Formula	Symmetry	Case	Theory	Remark	Result	experiment
tetragonal PdFeOTe	P4/nmm	-	r2SCAN	-	formation energy -0.7 eV/atom	-
monoclinic NbCrCa$_{2}$O$_{6}$(010) slab	P2$_{1}$/c	terminated by 2 O, with Ca beneath	r2SCAN+U	-	local moment on the chromium atoms nearest the surface 2.21 Bohr magnetons	-
tetragonal Sn$_{4}$Rh	I4$_{1}$/acd	-	r2SCAN	-	G 36.0 GPa; Young's modulus E 93.0 GPa; Poisson's ratio 0.29; density 8.26 g cm⁻³; bulk modulus (K) 73.7 GPa; elastic anisotropy index Aᵁ 0.12	-
triclinic SnZnCu$_{2}$SeS$_{3}$	P1	n-type carriers	HSE06 with spin–orbit coupling	-	S at carrier concentration 1e+18 cm⁻³ and T = 600 K -358 μV K⁻¹; S at carrier concentration 1e+19 cm⁻³ and T = 600 K -176 μV K⁻¹; S at carrier concentration 1e+20 cm⁻³ and T = 600 K -79 μV K⁻¹	-
orthorhombic Na$_{3}$SbS$_{2}$Se$_{2}$	Fmm2	-	HSE06	-	theoretical electronic band gap 2.6 eV	-
Hf2Ge	I4/mcm	-1.6% biaxial strain in the (110) plane	r2SCAN+SOC	-	theoretical electronic band gap 0.0 eV	unstrained Hf2Ge (I4/mcm): band gap 0 eV (metallic, no gap)
SbGa3NAs3	Pm	-	WC	doubtful: it includes the strain energy of another functional's geometry	formation energy 0.0 eV/atom	-
tetragonal titanium tritelluride	P4/mmm	(110) plane strained biaxially by +2%, remaining dimensions unchanged	SevenNet-l3i5 (machine-learned potential)	-	ΔE vs. the undeformed cell 8.623 meV/atom; average in-plane normal stress (+ tensile, − compressive) 2.329 GPa	-
Sc2VGaN	P4/mmm	-	r2SCAN	-	net spin moment 0.0 Bohr magnetons per atom	-
monoclinic SbSiSe$_{4}$	C2/c	-	r2SCAN+rVV10	-	density 4.36 g cm⁻³; energy relative to competing phases 11 meV/atom; cohesive energy 3.43 eV/atom	-
tetragonal MgFe$_{2}$Y$_{3}$	P4/mmm	-	HSE06	doubtful: it relaxed to a cell whose proportions differ from the given one's by over 8%	lowest zone-center optical phonon frequency (negative if imaginary) 82.99 1/cm	-
hexagonal lanthanum(III) phosphate	-	-	r2SCAN	-	K/μ 2.12; speed of longitudinal sound waves 6.33 km/s; transverse sound velocity 3.40 km/s; Debye-averaged speed of sound 3.80 km/s; Debye temp. 446 K; minimal lattice thermal conductivity (k$_{min}$) 1.1 W/m·K	-
BaMg3TiN4	Cm	Li on Mg's site, site 2a at 0.18 0 0.56	r2SCAN with HSE06 band edges	-	unpaired electron number in the q = 0 state 1; unpaired electron number in the q = -1 state 0.00	-
Bi2ZnO6	P42/mnm	-	r2SCAN	-	Zn–O nearest-neighbor distance 2.08 Å; Bi–O nearest-neighbor distance 2.10 Å	-
rhombohedral ZnCd$_{5}$MgTe$_{7}$	R3m	uniaxial [11$\bar{2}$0] strain of +1%	PBEsol	-	theoretical min. direct gap 0.731 eV	-
tetragonal Bi$_{3}$InBa$_{2}$Li$_{4}$	P$\bar{4}$m2	-	r2SCAN+rVV10	-	D(E$_{F}$) with spin-orbit interaction 0.42 per eV per atom	-
monoclinic BiAlP$_{2}$O$_{8}$	C2/m	-	r2SCAN shifted to the HSE06 gap with spin–orbit coupling	-	n$_{b}$(589 nm) 1.85; refractive index nearly perpendicular to (100) at a wavelength of 589 nm 1.88; refractive index (589 nm, 8° from c) 1.93	-
rhombohedral HfYN$_{2}$	R$\bar{3}$m	-	r2SCAN	-	compression modulus 223 GPa	-
Ba2LaNbO6	I4/m	-0.8% uniaxial strain along [100]	r2SCAN	-	lowest zone-center optical phonon frequency (negative if imaginary) -47.23 1/cm	-
F$\bar{4}$3m ScNiBi(100)/Fm$\bar{3}$m ScN(100)	-	-	r2SCAN+rVV10	-	interface separation energy 1.22 J/m2; shortest nearest-neighbor distance across the interface 1.87 Å; interface dipole Δ 0.405 eV	-
titanium(IV) oxide-II	-	calculated at 300 K	r2SCAN	-	κ$_{lat}$ (a axis) 8.1 W/m·K; κ$_{L}$ along b 5.6 W/m·K; lattice thermal conductivity along [001] 9.1 W/m·K	TiO2 (rutile, P42/mnm): thermal conductivity 7.11 W/(m K) (single crystal, in the basal plane, 340 K); TiO2 (tetragonal): thermal conductivity 13 W/(m K) (single crystal, along c, 298 K)
tetragonal AlAu$_{4}$Ag$_{3}$	P4/mmm	-	r2SCAN	-	formation energy -0.2 eV/atom	-
triclinic Sb$_{3}$SeS$_{3}$	P$\bar{1}$	-	r2SCAN+rVV10	-	second-order elastic constant C$_{11}$ 42.3 GPa; second-order elastic constant C$_{12}$ 6.2 GPa; second-order elastic constant C$_{13}$ 4.8 GPa; second-order elastic constant C$_{22}$ 29.8 GPa; second-order elastic constant C$_{23}$ 15.9 GPa; second-order elastic constant C$_{33}$ 31.3 GPa	-
orthorhombic PtAgSe$_{4}$	Imma	-	r2SCAN+rVV10	-	partial DOS of Ag 4d states at E$_{F}$ per eV and Ag atom 0.19; partial DOS of Pt 5d states at E$_{F}$ per eV and Pt atom 0.066; partial DOS of Se 4p states at E$_{F}$ per eV and Se atom 0.39	-
hexagonal Re$_{2}$Hf	P6$_{3}$/mmc	-	r2SCAN	-	CIELAB lightness 83; a* value 0.00; CIELAB b* 8; chroma in the CIE L*a*b* colour space 8	-
Mg2STe	P3m1	-	CAM-B3LYP	without LO-TO splitting	top zone-centre optical mode 346 1/cm	-
trigonal IrZnAsO$_{6}$	P$\bar{3}$1c	calculated at 600 K	r2SCAN	-	median mean free path of heat-carrying phonons 16 nm; thermal-conductivity-weighted median phonon group velocity 2.9 km/s; τ$_{median}$ of heat-conducting phonons 4.6 ps	-
rhombohedral Tl$_{6}$TeO$_{12}$	R$\bar{3}$	-	r2SCAN with spin–orbit coupling	The undoped crystal's own electrons and holes change the coefficient by 10 μV/K or more up to 10²⁰ per cm³ at 300 K, up to 10²¹ at 600 K and up to 10²¹ at 900 K, and the second set's often at heavier doping and lower temperature too. Those values, of which some even have their sign reversed, hang on the gap, and on giving electrons and holes the same relaxation time. r2SCAN usually makes a gap too narrow. HSE06 gives these bands a gap of 0.81 eV; The holes are so heavy that they may hop rather than move in bands, which the calculation assumes	a-axis electrical conductivity per relaxation time σ/τ of the undoped material at 300 K 0.76 ×10¹⁸ per Ω m s; a-axis electrical conductivity per relaxation time σ/τ of the undoped material at 600 K 3.7 ×10¹⁸ per Ω m s; a-axis electrical conductivity per relaxation time σ/τ of the undoped material at 900 K 7.6 ×10¹⁸ per Ω m s; c-axis electrical conductivity per relaxation time σ/τ of the undoped material at 300 K 0.89 ×10¹⁸ per Ω m s; c-axis electrical conductivity per relaxation time σ/τ of the undoped material at 600 K 3.7 ×10¹⁸ per Ω m s; c-axis electrical conductivity per relaxation time σ/τ of the undoped material at 900 K 7.4 ×10¹⁸ per Ω m s	-
monoclinic InF$_{2}$	C2/c	-	r2SCAN	-	electron effective mass 0.54 m_0	-
orthorhombic Au$_{2}$Pd$_{5}$Ni	Pbam	-	r2SCAN	-	theoretical electronic band gap 0.0 eV	-
LiMgAsO4	Pnma	-	r2SCAN	-	conduction-band effective mass along c 0.49 m_0; electron effective mass along a 0.53 m_0; electron effective mass along the b axis 0.54 m_0	-
orthorhombic CdCu$_{2}$SiS$_{2}$Se$_{2}$	Fmm2	-	MS2	doubtful: it includes the strain energy of another functional's geometry	formation energy -0.4 eV/atom	-